Calculated properties

Formula & Symmetry & System & Theory & Mean atomic volume [Å³/atom] & measured \\
\hline
BaCrF$_{6}$ & R-3m & biaxially strained by -1% in the (0001) plane & MACE-MPA-0 (machine-learned potential) & 15.0 & unstrained BaCrF6 (R-3m): volume = 13.83 Å³/atom (diffraction) \\
Ag$_{3}$Pd$_{3}$Sn$_{2}$ & R3m & - & PBEsol & 16.7 & - \\
LiYSe$_{2}$ & P4/mmm & - & vdW-DF-cx & 22.5 & - \\
PbTi$_{2}$HfO$_{6}$ & Fm-3m & at 8 gigapascals & rMS-RPBEl & 11.5 & - \\